First-principles data

formula, space group, functional, result, observed
MoP, P-6m2, r2SCAN, convex hull distance ΔE_hull 0.0 meV atom⁻¹; cohesive energy E_c 5.22 eV/atom; N(E_F) 0.37 per eV per atom; unenhanced Sommerfeld coefficient γ 1.74 mJ/(mol K²); ρ 7.31 g cm⁻³, "Sommerfeld coefficient = 2.38 mJ/(mol K²) (from the heat capacity, on a single crystal), density = 7.34 g/cm³ (hexagonal, 298 K)"
W10Si3B3, Fmm2, r2SCAN, convex hull distance ΔE_hull 64 meV atom⁻¹; cohesive energy E_c 7.20 eV/atom; N(E_F) 0.51 per eV per atom; unenhanced Sommerfeld coefficient γ 19.4 mJ/(mol K²); ρ 15.51 g cm⁻³; energy of formation including the spin-orbit interaction -0.165 eV/atom, -
Ba5In2Bi, I4/mcm, r2SCAN, convex hull distance ΔE_hull 7 meV atom⁻¹; cohesive energy E_c 2.85 eV/atom; N(E_F) 0.52 per eV per atom; unenhanced Sommerfeld coefficient γ 9.76 mJ/(mol K²); ρ 5.24 g cm⁻³; energy of formation including the spin-orbit interaction -0.686 eV/atom, -
TiNbMo, P3m1, r2SCAN, convex hull distance ΔE_hull 18 meV atom⁻¹; cohesive energy E_c 5.66 eV/atom; N(E_F) 1.11 per eV per atom; unenhanced Sommerfeld coefficient γ 7.83 mJ/(mol K²); ρ 7.85 g cm⁻³, -
BaSrPtAl, R3m, r2SCAN+rVV10, convex hull distance ΔE_hull 56 meV atom⁻¹; cohesive energy E_c 4.15 eV/atom; N(E_F) 0.71 per eV per atom; unenhanced Sommerfeld coefficient γ 6.72 mJ/(mol K²); ρ 5.31 g cm⁻³; energy of formation including the spin-orbit interaction -0.635 eV/atom, -
Mg8Ni2In, C2/m, r2SCAN, convex hull distance ΔE_hull 69 meV atom⁻¹; cohesive energy E_c 2.35 eV/atom; N(E_F) 0.36 per eV per atom; unenhanced Sommerfeld coefficient γ 9.3 mJ/(mol K²); ρ 3.20 g cm⁻³, -
V5WRu6, P2/m, r2SCAN, convex hull distance ΔE_hull 80 meV atom⁻¹; cohesive energy E_c 5.97 eV/atom; N(E_F) 0.72 per eV per atom; unenhanced Sommerfeld coefficient γ 20.3 mJ/(mol K²); ρ 10.59 g cm⁻³; energy of formation including the spin-orbit interaction -0.206 eV/atom, -
Y2ScRh5Si2, P4/mbm, r2SCAN, convex hull distance ΔE_hull 35 meV atom⁻¹; cohesive energy E_c 5.94 eV/atom; N(E_F) 0.28 per eV per atom; unenhanced Sommerfeld coefficient γ 6.5 mJ/(mol K²); ρ 7.87 g cm⁻³, -
BaLaPt2Zn2, P-3m1, r2SCAN, convex hull distance ΔE_hull 2 meV atom⁻¹; cohesive energy E_c 4.23 eV/atom; N(E_F) 0.72 per eV per atom; unenhanced Sommerfeld coefficient γ 10.14 mJ/(mol K²); ρ 9.07 g cm⁻³; energy of formation including the spin-orbit interaction -0.828 eV/atom, -
CsReCl6, C2/c, r2SCAN+rVV10, convex hull distance ΔE_hull 1 meV atom⁻¹; cohesive energy E_c 3.40 eV/atom; N(E_F) 0.63 per eV per atom; unenhanced Sommerfeld coefficient γ 11.76 mJ/(mol K²); ρ 4.09 g cm⁻³; energy of formation including the spin-orbit interaction -1.317 eV/atom, -
Dy2Ru3Ga9, Cmcm, r2SCAN, convex hull distance ΔE_hull 0.0 meV atom⁻¹; N(E_F) 0.43 per eV per atom; unenhanced Sommerfeld coefficient γ 14.1 mJ/(mol K²); ρ 9.03 g cm⁻³, -
ordered SrMg0.5Zn1.5Pt2, P-4m2, r2SCAN, convex hull distance ΔE_hull 16 meV atom⁻¹; cohesive energy E_c 4.03 eV/atom; N(E_F) 0.34 per eV per atom; unenhanced Sommerfeld coefficient γ 4.00 mJ/(mol K²); ρ 9.88 g cm⁻³; energy of formation including the spin-orbit interaction -0.746 eV/atom, -
Tl2FeF6, P-1, r2SCAN+U, convex hull distance ΔE_hull 105 meV atom⁻¹; N(E_F) 0.16 per eV per atom; unenhanced Sommerfeld coefficient γ 3.51 mJ/(mol K²); ρ 6.83 g cm⁻³; energy of formation including the spin-orbit interaction -2.169 eV/atom, -
YbB6, Pm-3m, r2SCAN, convex hull distance ΔE_hull 0.0 meV atom⁻¹; cohesive energy E_c 6.09 eV/atom; N(E_F) 0.25 per eV per atom; unenhanced Sommerfeld coefficient γ 4.06 mJ/(mol K²); ρ 5.69 g cm⁻³; energy of formation including the spin-orbit interaction -0.487 eV/atom, "density = 5.55 g/cm³ (cubic, theoretical density)"
TiCo3, R-3m, r2SCAN, convex hull distance ΔE_hull 66 meV atom⁻¹; cohesive energy E_c 4.85 eV/atom; N(E_F) 0.80 per eV per atom; unenhanced Sommerfeld coefficient γ 7.52 mJ/(mol K²); ρ 8.03 g cm⁻³, -
ZrFePH, P4/nmm, r2SCAN, convex hull distance ΔE_hull 90 meV atom⁻¹; cohesive energy E_c 4.80 eV/atom; N(E_F) 0.34 per eV per atom; unenhanced Sommerfeld coefficient γ 3.20 mJ/(mol K²); ρ 6.62 g cm⁻³, -